Mo<sub>3</sub>RbCs<sub>2</sub>F<sub>12</sub> (R-3m) was studied in HSE06, where its calculated energy gap equals 3.36 eV.
Tl<sub>2</sub>Te (thallium(I) telluride) (P-3m1) was studied in HSE06+D3, where its calculated minimum direct band gap equals 0.96 eV, its D<sub>calc</sub> equals 8.94 g/cm^3 and its energy above the convex hull of competing phases equals 9 meV per atom.
Within r²SCAN, FeW<sub>8</sub> (I4/mmm) (remark: metallic, and in good metals electrons carry most of the heat) is found to have a B/G of 2.05, a longitudinal sound velocity of 5.19 km s⁻¹, a transverse elastic wave velocity v<sub>t</sub> of 2.82 km s⁻¹, a Debye sound velocity v<sub>D</sub> of 3.15 km s⁻¹, a Θ<sub>D</sub> of 376 K and a κ<sub>min</sub> of 0.97 W/(m K).
Within r²SCAN, an Au<sub>4</sub>Mn<sub>3</sub>(110) slab (I4/mmm) (11.7 Å slab) (remark: not the ground state) is found to have a magnetic moment per atom of 1.89 μB per atom.
Germanium at the silicon position next to carbon at the silicon position in alpha-quartz silica (P3<sub>2</sub>21) was studied in PBE0, where its E<sub>bind</sub> ((C<sub>Si</sub>–Ge<sub>Si</sub>)[0] formed from C<sub>Si</sub>[0] + Ge<sub>Si</sub>[0], positive = bound) equals 0.20 eV.
Within r²SCAN+rVV10, UBr3Cl (C2/m) is found to have an average Bader volume of U of 19.6 Å3, an average Bader volume of Br of 36.6 Å3 and an average Bader volume of Cl of 31.4 Å3.
Within AFQMC on cohesion (with the RPA's size correction), γ-orthorhombic boron is found to have an AFQMC atomization energy per atom of 5.95 eV atom⁻¹ and a ratio of the correlation contribution to the total cohesive energy of 27 %. Measurements on B (β, R-3m) find a cohesive energy of 571.1 kJ/mol (atomization enthalpy at 298 K).
B6H10 (Cmc21) was studied in r²SCAN+rVV10, where its calculated minimum direct band gap equals 3.99 eV.
Within r²SCAN, Pd<sub>4</sub>RhY<sub>5</sub> (P4/mmm) is found to have a volume per atom of 21.1 Å³/atom.
CuCrO<sub>2</sub> (cuprous chromite) (C2/m) was studied in r²SCAN+U, where its formation energy equals -1.75 eV atom⁻¹. When CuCrO2 (delafossite 3R, R-3m) is measured, the formation enthalpy is -670.8 kJ/mol (powder, 298 K, third-law analysis of literature emf data with measured heat capacity).
Within r²SCAN+rVV10, PtMnS<sub>4</sub> (C2/m) (T/K = 300) is found to have a κ<sub>lat</sub> of 38 W/(m K), a lattice thermal conductivity κ<sub>pure</sub> of isotopically pure material of 39 W/(m K), a lattice thermal conductivity at a grain size of 100 nm of 17 W/(m K), a phonon thermal diffusivity of 20 mm²/s, a C<sub>V</sub> per unit volume of 1.94 MJ/(m³ K) and a heat-capacity-weighted anharmonic linewidth-to-frequency ratio in percent of 0.32.
Within r²SCAN, InZr<sub>2</sub>ScC (P4/mmm) is found to have an elastic stiffness constant C<sub>11</sub> of 284 GPa, an elastic stiffness constant C<sub>12</sub> of 63.2 GPa, an elastic stiffness constant C<sub>13</sub> of 54.3 GPa, an elastic stiffness constant C<sub>33</sub> of 243 GPa, an elastic stiffness constant C<sub>44</sub> of 86.4 GPa and an elastic stiffness constant C<sub>66</sub> of 73.5 GPa.
PtAc<sub>2</sub>O<sub>4</sub> (Cmce) was studied in r²SCAN, where its shortest Pt–O bond length equals 2.09 Å and its shortest Ac–O bond length equals 2.44 Å.
Th<sub>3</sub>CrLu<sub>2</sub>O<sub>12</sub> (Cmmm) was studied in HSE06, where its calculated energy gap equals 3.46 eV.
Ga2S3 (Imm2) was studied in r²SCAN, where its dimensionless Fröhlich coupling strength for electrons equals 0.722, its stabilisation energy of the electron polaron equals 26 meV, its m*<sub>pol</sub> (electron) equals 0.30 m_0, its hole Fröhlich coupling constant equals 1.60, its binding energy E<sub>pol</sub> of a hole polaron equals 61 meV and its polaron mass for holes equals 1.7 m_0.
Zn<sub>2</sub>PdHf<sub>3</sub> (P4mm) was studied in r²SCAN, where its 5d orbital population per Hf atom (occupied states) equals 3.2, its mean energy of the filled hafnium 5d states measured from the Fermi level equals -1.97 eV, its 4d orbital population per Pd atom (occupied states) equals 9.3, its mean energy of the filled palladium 4d states measured from the Fermi level equals -3.84 eV, its 3d orbital population per Zn atom (occupied states) equals 9.9 and its mean energy of the filled zinc 3d states measured from the Fermi level equals -7.47 eV.